DFT results

Task: estimate the PBEsol result for YScAg$_2$ in #123.
Answer: ΔE$_f$ -0.32 eV per atom

Task: estimate the r2SCAN result for BaPd$_2$SnAs in #139.
Answer: Ba-5d N(E$_F$) per eV per Ba atom 0.32, Pd-4d N(E$_F$) per eV per Pd atom 0.22, Sn-5s N(E$_F$) per eV per Sn atom 0.065, Sn-5p N(E$_F$) per eV per Sn atom 0.48, As-4s N(E$_F$) per eV per As atom 0.017 and As-4p N(E$_F$) per eV per As atom 0.36

Task: estimate the r2SCAN+U result for MgCr2O6 in C2/m.
Answer: average Bader volume of Mg 5.1 Å3, average Bader volume of Cr 7.1 Å3 and average Bader volume of O 15.3 Å3

Q: What does PBEsol+SOC give for the (110) surface of NbCr in Pm-3m (4.3 Å film)?
A: The average DOS within approximately ±0.2 eV of the Fermi level is 1.396 states/eV per atom, the largest atomic spin magnetic moment is 1.645 Bohr magnetons and the largest magnitude of the atomic orbital moment μ$_L$ is 0.022 Bohr magnetons.

Q: What does r2SCAN give for ScNi$_2$Al$_5$ in #139?
A: The average Bader charge of Sc is 1.28 e, the average Bader charge of Ni is -2.35 e and the average Bader charge of Al is 0.68 e.

Task: estimate the r2SCAN result for HfTiRuIr in #216.
Answer: Ru-projected spin moment magnitude from a calculation with spin-orbit coupling 0.40 Bohr magnetons, Ir-projected spin moment magnitude from a calculation with spin-orbit coupling 0.20 Bohr magnetons and total spin moment M$_{spin}$ with spin–orbit coupling (SOC) 0.48 μB per formula unit

Q: What does r2SCAN+D3(BJ) give for BaSrCa$_2$O$_2$Se$_2$ in #156?
A: The lowest optical-branch frequency at the BZ center (negative for an imaginary mode) is 52.16 cm^-1, the mean high-frequency relative permittivity is 3.900, the orientationally averaged refractive index in the long-wavelength limit is 1.975 and the birefringence Δn (n$_e$ − n$_o$) is -0.011.

Task: estimate the LDA result for a neutral aluminum antisite on the platinum site in Ca$_2$PtAl$_3$ in #194 (relative to the pure elements, supercell of 36 atoms) (remark: doubtful: it includes the strain energy of another functional's geometry).
Answer: defect formation enthalpy ΔH$_f$ 2.07 eV

Q: What does r2SCAN give for InBiSSe$_2$ in #156 (remark: doubtful)?
A: The average electron effective mass is 0.18 m₀.

Q: What does r2SCAN with HSE06 band edges give for a manganese substitutional on antimony in NaBa$_4$Sb$_3$O$_{12}$ in #229?
A: The ZPL (e⁻ capture at q = 0) is 1.92 eV, the lattice reorganization energy λ (e⁻ capture, initial q = 0) is 1.18 eV, the average phonon energy for electron capture in charge state 0 is 64 meV, the lower bound on the HR factor for electron capture at charge 0 is 18.4, the classical barrier for nonradiative electron capture in the 0 charge state is 0.12 eV and the emission peak energy for radiative electron capture in charge state 0 is 0.74 eV.

Task: estimate the r2SCAN result for Th5Ge3 in P63/mcm.
Answer: density 10.29 g/cm3, formation energy with respect to competing phases 58 meV per atom, atomisation energy per atom 5.82 eV per atom and total density of states (TDOS) at E$_F$ 0.56 per eV per atom

Q: What does r2SCAN+rVV10 give for EuAgSb in #194?
A: The ⟨ε$_2$^inter⟩ (800–2500 nm) is 7.2.

Task: estimate the r2SCAN+rVV10 result for Te-Ge-Se glass (19 at.% Ge and 8 at.% Se, balance Te) (remark: a learned potential made the glass).
Answer: density 5.31 g/cm3

Q: What does r2SCAN with HSE06 band edges give for a carbon substitutional on nitrogen in Ba$_4$MgSi$_2$N$_6$ in #70 (Wyckoff site 16f, x = 0.12, y = 0.51, z = 0.12)?
A: The donor level (+/0) below E$_c$ is 2.21 eV, the acceptor level (0/−) above E$_v$ is 1.20 eV and the acceptor level (0/−) below E$_c$ is 1.35 eV.

Q: What does r2SCAN give for Hf$_2$MoGa in #123?
A: The B$_0$ is 142 GPa.

Q: What does HSE06 give for Cs$_2$Al$_2$P$_2$S in #12?
A: The lowest optical-branch frequency at the BZ center (negative for an imaginary mode) is 49.48 cm^-1.

Q: What does r2SCAN give for the Mg$_3$PtO$_2$(BO$_3$)$_2$(11$\bar{1}$) surface in #12 (O-terminated, with 2 O beneath)?
A: The energy of occupied surface states above the valence band maximum is 0.64 eV, the empty surface state depth below E$_C$ is 1.15 eV and the mean in-plane tensile surface stress is 0.4 N/m.

Q: What does r2SCAN give for La$_2$AgSn in #225?
A: The position of the reflectivity dip is 550 nm and the reflectivity at the bottom of the spectral dip is 50 %.

Q: What does r2SCAN+U give for BiNiTaO6 in P42nm?
A: The B$_0$ is 176 GPa.

Q: What does r2SCAN give for KNa2Au3P2 in R-3m?
A: The B$_0$ is 34 GPa.

Q: What does r2SCAN give for YbPt$_2$Si in #62?
A: The principal component of the electric field gradient at the silicon site is 1.85 ×10²¹ V/m².

Task: estimate the r2SCAN result for ZrPd$_6$Au$_5$ in #65.
Answer: reflectivity for light of wavelength 450 nm 59 %, reflectivity for light of wavelength 550 nm 59 %, reflectivity for light of wavelength 633 nm 58 % and reflectivity for light of wavelength 650 nm 58 %

Q: What does r2SCAN+rVV10 give for CdPtCl$_6$ in #163 (T/K = 300)?
A: The median mean free path of heat-carrying phonons is 25 nm, the median v$_g$ (heat carriers) is 1.5 km s⁻¹ and the median lifetime of heat-carrying phonons is 14 ps.

Q: What does HSE06 give for CrRh$_2$Ni$_5$ in #55?
A: The average DOS within approximately ±0.4 eV of the Fermi level is 0.806 states/eV per atom.

Q: What does LDA give for Sn$_2$Se$_2$S in #6?
A: The average DOS within approximately ±0.4 eV of the Fermi level is 0.375 states/eV per atom and the E$_{mix}$ (ref. Sn$_2$Se$_3$ and Sn$_2$S$_3$, both R$\bar{3}$m) is 3.662 meV per atom.

Q: What does rVV10 give for Bi$_2$S$_2$Se in #166 (under uniaxial strain of -0.8% in the [1$\bar{1}$00] direction)?
A: The lowest optical-branch frequency at the BZ center (negative for an imaginary mode) is 41.41 cm^-1.

Q: What does r2SCAN+rVV10 give for cubic Ag$_2$O(100) deposited on trigonal La$_2$O$_3$(0001)?
A: The work of separation (WoS) is 0.976 J m⁻², the shortest distance across the interface is 2.12 Å and the dipole potential step across the interface is 0.275 eV.

Task: estimate the HISS result for chalcopyrite BeSiN2 in I-42d.
Answer: theoretical smallest direct gap 5.701 eV

Q: What does r2SCAN+rVV10 give for sillenite Bi$_{12}$GeO$_{20}$(100) deposited on hexagonal BeO(11$\bar{2}$0)?
A: The shortest distance across the interface is 1.63 Å.

Task: estimate the PBEsol result for Mg$_3$ZnO$_4$ in #44.
Answer: lowest optical-branch frequency at the BZ center (negative for an imaginary mode) 169.2 cm^-1

Task: estimate the PBEsol result for 33R-carborundum in #160 ((11$\bar{2}$0)-plane biaxial strain: -1%) (remark: without LO-TO splitting).
Answer: highest phonon wavenumber at q = 0 (without LO–TO splitting) 964 cm^-1
In experiments on unstrained SiC (3-layer polytype, F-43m), the highest zone-centre phonon is 795 cm⁻¹ (Raman).

Q: What does r2SCAN give for Ti$_2$CoGa$_3$ in #194?
A: The Co quadrupolar coupling constant C$_Q$ (absolute value) is 12.0 MHz, the highest Co NQR frequency is 2.57 MHz, the principal component of the electric field gradient at the gallium site is -6.81 ×10²¹ V/m², the EFG asymmetry (Ga) is 0.17, the Ga quadrupolar coupling constant C$_Q$ (absolute value) is 28.2 MHz and the highest Ga NQR frequency is 14.2 MHz.